Simulation summary

formula & space group & case & functional & remark & theoretical band gap [eV] & experiment \\
\hline
TaZr$_2$ & Cmmm & at the lattice parameters of TaNb$_2$ & HISS+SOC & - & 0.00 & - \\
CoAl$_6$Ge$_2$ & P$\bar{6}$2m & ordered P$\bar{6}$2m structure with 42% unlike-atom pairs & DFT-LDA & - & 0.00 & - \\
Sr2CaAu2 & P4/mbm & - & HSE06 hybrid DFT & - & 0.00 & - \\
SnGe5Se5Te & P3m1 & at 0.5 GPa & DFT (PBEsol) & - & 0.26 & - \\
Sn$_2$PtS$_6$ & R$\bar{3}$ & - & TASK & - & 2.24 & - \\
gamma-MgH2 & Pbcn & - & r2SCAN meta-GGA & - & 4.29 & - \\
Ba2TiGeO6 & P4/mmm & on the lattice of Ba2ZrGeO6 & HSE12s & - & 3.13 & - \\
HfNbSe$_2$Te$_2$ & P$\bar{3}$m1 & - & HSE06 hybrid DFT & - & 0.00 & - \\
AlNb0.75Ta0.25O4 & C2/m & random alloy & HSE06 hybrid DFT & - & 5.19 & - \\
Li$_2$MnNpO$_6$ & R3 & - & HSE06 hybrid DFT & - & 2.67 & - \\
IrNi$_6$AgAl$_8$ & Cmmm & - & WC & - & 0.00 & - \\
YLiAu4 & R3m & on the lattice of YPdAu4 & HSE06 hybrid DFT & - & 0.00 & - \\
Hf$_3$Zn$_3$N & Fd$\bar{3}$m & - & r2SCAN meta-GGA & - & 0.00 & - \\
C30H34 & P-1 & - & HSE06 hybrid DFT & - & 2.22 & - \\
Li$_2$MgSe$_2$ & P3m1 & - & DD-RSH-CAM with spin-orbit coupling & - & 4.04 & - \\
C10H8O2 & P-1 & - & HSE06 hybrid DFT & - & 4.89 & - \\
LaAs5 & P21/m & - & r2SCAN meta-GGA & - & 0.21 & - \\
C$_{16}$H$_9$N$_3$O$_2$S$_2$ & P2$_1$ & - & HSE06 hybrid DFT & - & 2.16 & - \\
ordered In$_{0.5}$Ga$_{0.5}$AlO$_3$ & R$\bar{3}$ & +0.5% uniaxial strain parallel to [0001] & HSE06 hybrid DFT & - & 4.95 & - \\
MnS$_2$ & C2/m & - & HSE06 hybrid DFT & - & 0.79 & MnS2 (Pa-3): band gap 2.0 eV (approximate value quoted from Zhou et al.) \\
Tl$_2$HgSiS$_4$ & I$\bar{4}$2m & - & HSE06 hybrid DFT & - & 1.70 & - \\
BiIn$_2$CrS$_6$ & P2$_1$/m & - & HSE06 hybrid DFT & - & 0.00 & - \\
NbCo$_2$Cu & Fm$\bar{3}$m & - & LAK & - & 0.00 & - \\
MgCN2 & R-3m & +0.75% biaxial strain in the (0001) plane & HSE06 hybrid DFT & - & 5.18 & - \\
Mn$_3$N & P6$_3$22 & +1.6% isotropic strain within the (10$\bar{1}$0) plane & DFT (PBEsol) & doubtful & 0.00 & - \\
C$_7$H$_{14}$MnO$_{12}$ & P$\bar{1}$ & - & r2SCAN+U+rVV10 & - & 2.01 & - \\
PdHCl$_5$ & Cm & - & HSE06 hybrid DFT & - & 0.71 & - \\
Ga2AlAs3 & I-4m2 & at 1 GPa & vdW-DF3-opt1 & - & 0.80 & - \\
Nb$_2$Co$_2$InBi & I$\bar{4}$2d & - & HSE06 hybrid DFT & - & 1.06 & - \\
ErAsSe & Pnma & - & HSE06 hybrid DFT & 4f levels left out & 0.00 & - \\
BaZnOS & P6$_3$mc & - & HSE06 hybrid DFT & - & 3.63 & BaZnOS (Cmcm): band gap 3.9 eV (powder, diffuse reflectance) \\
monoclinic V$_{4}$CuLiO$_{12}$ & C2, #5 & - & HSE06 hybrid DFT & - & 2.08 & - \\